DFT-HSE06 run on Na2Ga2Se3 (C2/m, monoclinic) finished: calculated direct band gap = 2.13 eV
DFT-HSE06 run on InPS4 (Cmcm, orthorhombic) finished: calculated direct band gap = 2.27 eV [experiment: InPS4 (I-4): band gap = 3.44 eV]
DFT-HSE06 run on Y6Bi2Se5S7 (Pm, monoclinic) finished: calculated direct band gap = 2.41 eV
DFT-HSE06 run on LiLaO2 (P2_1/c, monoclinic) finished: calculated direct band gap = 5.51 eV, crystallographic density Dx = 5.68 g cm⁻³, energy relative to competing phases = 25 meV atom⁻¹